DFT results

With LDA+U, we obtain for fluorite-type CrO2 [Fm-3m] (remark: without LO-TO splitting) an ω_max(Γ) of 623 cm^-1. Measurements on CrO2 (P42/mnm) find a highest zone-centre phonon of 682 cm⁻¹ (polarized Raman spectroscopy).
With r2SCAN, we obtain for ZrMg4N4 [P-1, No. 2] (at 600 K) a median mean free path of heat carriers of 23 nm, a median group velocity of heat-carrying phonons of 4.5 km/s and a κ-weighted median phonon relaxation time of 3.9 ps.
With HSE06, we obtain for InYO3 [Pnma, No. 62] a lattice parameter a of 5.780 angstrom, a cell length b of 8.145 angstrom and a c lattice constant of 5.471 angstrom.
Calculations on Ni5O12As2 [C2/m, No. 12] with r2SCAN yield a largest local moment of 1.37 Bohr magnetons, a net magnetization of 0.00 T, an abs((N_↑ − N_↓)/(N_↑ + N_↓)) at E_F of 95 % and an energy by which FM order is favored over the best competing order of -17 meV per magnetic atom.
With r2SCAN with HSE06 band edges, we obtain for a vacant Sn site in chalcopyrite SnMgP2 (remark: further charges may be stable) a zero-phonon line energy E_ZPL for capture of an electron by the defect with charge +1 of 1.51 eV, a relaxation energy for electron capture in charge state +1 of 0.55 eV, a ⟨ħω⟩ (e⁻ capture, initial q = +1) of 21 meV, a lower bound on the electron–phonon coupling strength (Huang–Rhys S) for electron capture at defect charge +1 of 26.2, a classical electron capture barrier for charge state +1 of 0.42 eV and a luminescence peak if a centre of charge +1 captures an electron radiatively of 0.96 eV.
With PET-OMat-S (machine-learned potential), we obtain for Sn2Ca [P-3m1, No. 164] (+3% uniaxial strain along [11-20]) a volume per atom of 31.0 A^3/atom.
With r2SCAN+SOC, we obtain for a Ga substitutional on Zn (next to 6 Pd and 8 Zn) in Zn3Pd2 [R-3m, No. 166] (1 in 21) a density of states N(E) averaged over approximately E_F ± 0.4 eV of 0.212 states/eV per atom.
Calculations on Ni2Sr3P3 [Cmcm, No. 63] with r2SCAN yield a resistivity–mean free path product along the worst axis of 133 ×10⁻¹⁶ Ω m².
Calculations on iron-niobium-silicon-boron metallic glass (61 at.% Fe, 15 at.% Nb, 14 at.% Si and 10 at.% B) with r2SCAN (remark: a learned potential made the glass) yield a mass density of 7.233 g/cm³, a mean coordination number of 12.165, a mean bond length ⟨d⟩ of 2.591 angstrom and a ΔE_f of -0.057 eV per atom.
Calculations on La3Cu2Zn2Si4 [Immm] with r2SCAN yield a zinc 3d occupation number per atom of 9.9, an occupied Zn 3d band center relative to the Fermi level of -7.60 eV, a silicon 3p occupation number per atom of 3.3 and an occupied Si 3p band center relative to the Fermi level of -2.79 eV.
Calculations on the CuZn/β-Ga2O3(100) interface with r2SCAN with HSE06 band edges (remark: this method failed its lab check) yield a barrier height Φ_Bn of 0.71 eV and a barrier height Φ_Bp of 3.47 eV.
With r2SCAN, we obtain for Zn2Ag2Mg7 [Imm2, No. 44] a small-sphere absorption in water over the 400–700 nm range of 7.6 μm²/μm³ and a small-sphere absorption in water over the 700–1350 nm range of 1.9 μm²/μm³.
Calculations on Pm-3m MgAg(100) on F-43m InAs(110) with r2SCAN+rVV10 (remark: this method failed a lab check: work of separation) yield a work of separation of 1.16 J m-2.
Calculations on Sc3CBi [Pm-3m, No. 221] with r2SCAN yield a N(E_F) of 0.63 per eV per atom.
With r2SCAN, we obtain for Ca2Au4Zn5 [Fmmm] a DOS(E_F) (with SOC) of 0.44 per eV per atom.
Calculations on a NiZrGe(11-20) slab [P63mc, No. 186] (6.1 Å film) with SevenNet-0 (machine-learned potential) yield a specific surface energy of 1.53 J m-2.
Calculations on tetragonal Zr5Te4(110)/cubic KH(100) with r2SCAN+rVV10 yield a shortest interatomic distance across the interface of 2.05 angstrom and an interface dipole of 2.39 eV.
Calculations on tetragonal KO2 with LAK yield an E_form of -1.00 eV per atom. When it is measured, the formation enthalpy is -284.9 kJ/mol, or -0.9843 eV/atom (298.15 K).
Calculations on V6O13 [Fmmm] with r2SCAN yield a volume per atom of 11.3 A^3/atom. In the lab, V6O13 (Pc) shows a volume of 11.54 Å³/atom (95 K, diffraction).
Calculations on Ga5Ac3PbO14 [P321, No. 150] (at 600 K) with r2SCAN yield a median mean free path of heat carriers of 2.8 nm, a median group velocity of heat-carrying phonons of 1.9 km/s and a κ-weighted median phonon relaxation time of 1.5 ps.
Calculations on a Mn substitutional on Ru in TiSi2-type Al2Ru (1 in 16) with PBEsol yield a substitution energy E_sub of 1.70 eV.
Calculations on Al hopping between interstitial positions in β-Ga2O3 (triply positive) with CCSD(T) embedded in RPA+ (remark: this method missed its lab check) yield an energy barrier to migration along [0 0 1] of 0.75 eV.
With r2SCAN, we obtain for Sc3O [P6322, No. 182] a modulus of elasticity in shear of 51.0 GPa, a Young's modulus of elasticity of 129 GPa, a Poisson's ratio of 0.26, a ρ of 3.53 g/cm³, a bulk modulus under hydrostatic loading of 90.9 GPa and a universal anisotropy factor A_U of 0.13.
Calculations on Na4Ru(NO2)6·H2O [C2/c, No. 15] with r2SCAN yield an electron effective mass m_n* (density of states) of 3.7 m₀, a CB effective density of states at 300 K of 1.8e+20 cm⁻³, an energy separation to the next conduction band of 0.01 eV, a hole effective mass of 37 m₀, a density of states effective mass of holes of 17 m₀ and a N_v at 300 K of 1.8e+21 cm⁻³.
With HSE06, we obtain for KCuAuBr6 [P1] a calculated energy band gap of 1.86 eV.
With r2SCAN+rVV10 with HSE06 band edges, we obtain for a C substitutional on As in In8As7P [F-43m, No. 216] (site 4a at 0 0 0, in the growth that favours it most) a formation energy ΔE_f with the Fermi level at the center of the bandgap of 2.63 eV.
With r2SCAN, we obtain for RbIn3Cr2O8(OH)6 [R-3m] a dimensionless Fröhlich coupling strength for electrons of 9.86, a Fröhlich coupling constant α for holes of 3.81, a hole polaron binding energy of 195 meV and an averaged LO-phonon energy E_LO of 47 meV.
With r2SCAN, we obtain for La3PbI3 [I4132, No. 214] a modulus of elasticity in shear of 15 GPa and a Young's modulus of elasticity of 37 GPa.
With r2SCAN, we obtain for In2ZnLa8 [C2/m, No. 12] an indium 5s occupation number per atom of 1.1, an occupied In 5s band center relative to the Fermi level of -5.38 eV, an indium 5p occupation number per atom of 2.1 and an occupied In 5p band center relative to the Fermi level of -1.40 eV.
Calculations on hexagonal SrAg5(11-21)/rhombohedral Al2O3(01-12) with r2SCAN+rVV10 yield a shortest interatomic distance across the interface of 2.42 angstrom and an interface dipole of -0.09 eV.
Calculations on PbCaAgLiBr6 [R3, No. 146] with AM05 yield an average high-frequency dielectric constant of 4.166, a n_avg (long-wavelength limit, mean over directions) of 2.041 and a signed birefringence (n_ε − n_ω) of -0.013.
With r2SCAN, we obtain for a KNpS2O8(010) slab [P-1, No. 2] (top layer O, then O and K, from the bulk band edges) a surface EA of 2.64 eV.